First-principles data

formula, symmetry, case, experiment, functional, remark, result
Rb₂BaUTe₄, P2/m, -, -, r²SCAN+rVV10 shifted to the HSE06 gap, -, theoretical onset above band gap 0.70 eV; onset of direct absorption at 10 per μm 2.70 eV; direct absorption at 589 nm 0.92 per μm; efficiency of an ideal solar cell 0.5 μm thick by direct absorption 13.2 %
PuBr3-type DyCl₃, -, at 600 kelvin, -, r²SCAN+rVV10, -, median free path (heat carriers) 11 nm; median speed (heat carriers) 2.2 km/s; median lifetime (heat carriers) 4.8 ps
SrGa₂Se₄, Cccm, -, -, r²SCAN+rVV10, -, vibrational free energy (50 K) 27 meV/atom; vibrational free energy (100 K) 21 meV/atom; vibrational free energy (200 K) -1 meV/atom; vibrational free energy (298 K) -35 meV/atom; vibrational free energy (600 K) -182 meV/atom; vibrational free energy (1000 K) -437 meV/atom
Na₂Pd₃Si, R3̄m, -, -, r²SCAN, -, quadrupole coupling size (Pd) 183 MHz; highest NQR line (Pd) 52.3 MHz; field gradient Vzz (Si) -4.51 ×10²¹ V/m²; field gradient's asymmetry (Si) 0.00
6H-CsCdCl₃, -, -, optical gap = 4.75 eV (optical absorption), r²SCAN+rVV10, -, theoretical band gap 3.28 eV
WIn2PO8, Cmmm, -, -, vdW-DF-C09, -, volume 11.2 Å³ per atom
CrB-type HfAl, Cmcm, -, -, r²SCAN, -, superconducting gap 0.065 meV; London penetration depth 49 nm; coherence length 1300 nm; Sommerfeld coefficient with phonon enhancement 3.5 mJ/(K² mol of formula units); states of both spins at Fermi level 0.51 per eV per atom; plasma energy 4.8 eV
BaAl₂Si₂, Pnma, -, -, r²SCAN, -, resistivity times mean free path along worst axis 434 ×10⁻¹⁶ Ω m²
Pd₇Ni, Fm3̄m, -, -, LDA, doubtful, volume 13.8 Å³ per atom
YNbO3, Pca21, -, -, HSE, -, theoretical least direct gap 2.25 eV; theoretical band gap with spin-orbit coupling 2.22 eV
ZnAlPS, R3m, -, -, r²SCAN, -, hole Frohlich coupling 0.674; hole polaron binding 32 meV; hole polaron mass 0.67 m_e; mean longitudinal polar phonon 47 meV
LiBi₃, P4/mmm, -, -, r²SCAN+rVV10, -, magnetic moment 0.00 μB per atom
Hf2AsS2, R-3m, -, -, r²SCAN+rVV10, -, resistivity times mean free path along worst axis 410 ×10⁻¹⁶ Ω m²
Hf3NbMn8, P3m1, -, -, r²SCAN, -, magnetic moment 0.00 μB per atom
LaRh, Cmcm, "(010) surface, top layer La, then Rh", -, r²SCAN, -, work function 2.75 eV
DySBr, Pmmn, -, -, r²SCAN+rVV10 with independent particles and HSE06's gap, -, Abbe number 18.2; spread of the onset of absorption between polarisations 0.18 eV; electronic permittivity by independent particles 4.50; limiting solar efficiency of a film 500 nm thick 0.0 %; absorption coefficient at 589 nm 0.00 per μm